Calculated properties

r²SCAN predicts that YRhZn (space group Cmcm) has a shear modulus μ of 40.6 GPa, a Young's modulus E of 109 GPa, a Poisson ratio of 0.34, a ρ of 7.59 g/cm3, a modulus of hydrostatic compression of 109 GPa and a universal anisotropy index (5G_V/GR + KV/KR − 6) of 0.37. r2SCAN+rVV10 predicts that Rb2Tl2HgBr6 (space group C2/m, no. 12) has an effective mass of holes in a direction inclined at 5° to [101] of 0.71 m₀, a hole effective mass along the b axis of 0.93 m₀ and a m*h (∥ [10−1]) of 3.0 m₀. r2SCAN+rVV10 predicts that Ag5AlS4 (space group P-42_1m, no. 113) has a formation energy of -0.41 eV/atom. r2SCAN shifted to the HSE06 gap gives CsLiF2 (space group C2/c, no. 15) a n∞ of 1.49, an electronic dielectric constant of 2.21, a RI at 589 nm of 1.50, a Δn (long-wavelength limit) of 0.007, a birefringence value (Δn) at λ = 589 nm of 0.008 and an Abbe value of 84. HSE06 with spin–orbit coupling predicts that positive charge carriers (holes) in KLiBeF4 (space group P6_3, no. 173) (remark: The holes are so heavy that they may hop rather than move in bands, which the calculation assumes) has a thermoelectric power at 600 K and a carrier density of 1e+18 cm⁻³ of 863 μV K⁻¹, a thermoelectric power at 600 K and a carrier density of 1e+19 cm⁻³ of 664 μV K⁻¹, a thermoelectric power at 600 K and a carrier density of 1e+20 cm⁻³ of 466 μV K⁻¹ and a thermoelectric power at 600 K and a carrier density of 1e+21 cm⁻³ of 266 μV K⁻¹. r2SCAN with spin–orbit coupling gives positive charge carriers (holes) in BaAgGaF6 (space group P312, no. 149) (remark: The holes are so heavy that they may hop rather than move in bands, which the calculation assumes) a thermoelectric power at 300 K and a carrier density of 1e+18 cm⁻³ of 831 μV K⁻¹, a thermoelectric power at 300 K and a carrier density of 1e+19 cm⁻³ of 632 μV K⁻¹, a thermoelectric power at 300 K and a carrier density of 1e+20 cm⁻³ of 434 μV K⁻¹ and a thermoelectric power at 300 K and a carrier density of 1e+21 cm⁻³ of 234 μV K⁻¹. GGA-PBEsol predicts that Pb substituting for Ga (site 1 of 3) in La2Pt3InGa4 (space group C222) (1 in 12) has a substitution energy E_sub of 1.22 eV. r²SCAN predicts that Sc4BC4 (space group P4/mmm, no. 123) has a volume of 12.4 Å³/atom. r2SCAN+rVV10 predicts that P4132 Nb3Al2C(110) on Pm-3m KTaO3(110) has a shortest interfacial contact distance of 1.81 angstrom and an interfacial dipole energy of -0.0188 eV. r2SCAN+rVV10 predicts that Rh2InGe (space group P2_1/c, no. 14) has a ρ of 9.70 g/cm3, a decomposition energy ΔEd (compound minus competing phases) of 77 meV atom⁻¹, a cohesive energy per atom of 5.06 eV/atom and a total DOS at the Fermi energy of 0.37 per eV per atom. r²SCAN predicts that NaSr2MnH6 (space group Fm-3m) has a cohesive energy per atom of 2.62 eV/atom and a ρ of 3.81 g/cm3. r²SCAN gives Ge2N3H (space group Cmc2_1, no. 36) a magnitude of the H quadrupole coupling constant of 0.242 MHz and a highest zero-field quadrupole resonance frequency of the H nuclei of 0.191 MHz. phonons at Γ and the response to a field (r2SCAN) predicts that Ag2BeSiTe4 (space group I-4, no. 82) (temperature: 600, bands: hse06, carriers: electrons, doping: 19) has a zero-frequency dielectric constant ε(0) given to AMSET of 10.7 and an effective POP energy of 24 meV. r2SCAN+rVV10 with HSE06 band edges gives cubic CdTe(100) covered by cubic CaS(100) a valence-band edge of CaS above that of CdTe of -1.32 eV and a conduction-band edge of CaS above that of CdTe of 0.785 eV. r2SCAN with HSE06's shift predicts that melt-quenched amorphous Si0.91B0.09O1.019N0.624 (remark: a learned potential made the glass) has a computed Tauc gap of 5.161 eV and a refractive index at a wavelength of 633 nm of 1.639. r2SCAN+U gives Mg2MnHfO6 (space group R3, no. 146) a valence-band hole effective mass within the ab plane of 4.9 m₀ and a hole mass parallel to the c-axis of 3.0 m₀. r²SCAN predicts that nitrogen incorporated on the selenium sublattice next to a vacant tungsten site in 2H-WSe2 (space group P6_3/mmc, no. 194) (remark: N_Se–v_W(0) is lower with its parts further apart) has an E(0/−) - E_VBM of 0.15 eV. HSE06 with spin–orbit coupling predicts that conduction electrons in Cu2Al2Se3S (space group C2, no. 5) has a max. power factor/τ (T = 300 K) of 3.2 ×10¹⁰ W/(m K² s), a max. power factor/τ (T = 600 K) of 13 ×10¹⁰ W/(m K² s) and a max. power factor/τ (T = 900 K) of 28 ×10¹⁰ W/(m K² s). r2SCAN+rVV10 shifted to the HSE06 gap gives NaLi2NpBr6 (space group R3, no. 146) a n∞ of 1.78, an electronic dielectric constant of 3.16, a RI at 589 nm of 1.81, a Δn (long-wavelength limit) of 0.007, a birefringence value (Δn) at λ = 589 nm of 0.011 and an Abbe value of 38. r²SCAN predicts that BaRuZn3 (space group Imma, no. 74) has a (ρλ)_max (worst transport axis) of 36.2 ×10⁻¹⁶ Ω m². r2SCAN+U predicts that Ba4Co3NbO12 (space group P1) has a number of electrons in occupied 5p states per Ba atom of 5.9, a barycentre of the filled part of the Ba 5p band referenced to the valence band edge Ev of -10.60 eV, a number of electrons in occupied 3d states per Co atom of 7.0, a barycentre of the filled part of the Co 3d band referenced to the valence band edge Ev of -3.08 eV, a number of electrons in occupied 4d states per Nb atom of 2.7 and a barycentre of the filled part of the Nb 4d band referenced to the valence band edge Ev of -3.81 eV. r²SCAN predicts that ScZrAg6 (space group Pmm2, no. 25) has a density of states at the Fermi level of 0.53 per eV per atom. r2SCAN+SOC gives HfNb2Mo3 (space group P4/mmm) a volume of 17.1 Å³/atom. r²SCAN gives Pt3AuZn2 (space group P4/mmm, no. 123) an average Bader charge of Pt of -0.47 e, an average Bader charge of Au of 0.03 e and an average Bader charge of Zn of 0.69 e. r2SCAN+rVV10 with HSE06 band edges predicts that a rhombohedral PdCoO2(0001) contact to monoclinic As2Te3(100) (remark: this method failed a lab check: a barrier's change between two metals on one substrate) has a barrier height ΦBn of 0.36 eV and a barrier height ΦBp of 0.31 eV. r²SCAN gives GdYO3 (space group Pnma, no. 62) a computed min. direct gap of 4.79 eV. HSE gives cristobalite-type GeO2 (space group P4_12_12, no. 92) (uniaxially strained by +2.25% along [100]) a volume of 15.9 Å³/atom. Measurements on unstrained GeO2 (P42/mnm) find a volume of 9.26 Å³/atom (diffraction). r2SCAN with HSE06 band edges predicts that Fe on Ta's site in Ta3N5 (space group Cmcm) (site 8f at 0 0.13 0.56) (remark: further charges may be stable) has a PL FWHM (300 K, hole capture, initial charge -2) of 0.46 eV. HSE gives BaSrTeO5 (space group Pnma) a computed min. direct gap of 3.60 eV. r²SCAN gives hP12-WB2 (space group P63/mmc) a V(300 K) of 9.22 Å³/atom, a density at 300 K of 12.33 g/cm3 and a B_static of 334 GPa. As measured, it has a volume of 8.91 Å³/atom (diffraction) and a bulk modulus of 349 GPa (powder, ultrasonic). As measured, WB2 (hexagonal) has a density of 12.75 g/cm³. rev-vdW-DF2 predicts that VPtS2Se2 (space group Pm) has a ρ of 6.681 g/cm3, a mean NN distance of 2.400 angstrom, a lattice parameter a of 5.695 angstrom, a unit-cell edge length b of 3.514 angstrom, a c-axis lattice parameter of 5.813 angstrom and an angle β between the conventional lattice vectors a and c of 90.06 degrees. vdW-DF-C09 predicts that SiH8 (space group I-4m2) (at 1 GPa) has a lowest Γ-point phonon frequency excluding acoustic modes (imaginary reported as negative) of 19.35 cm-1.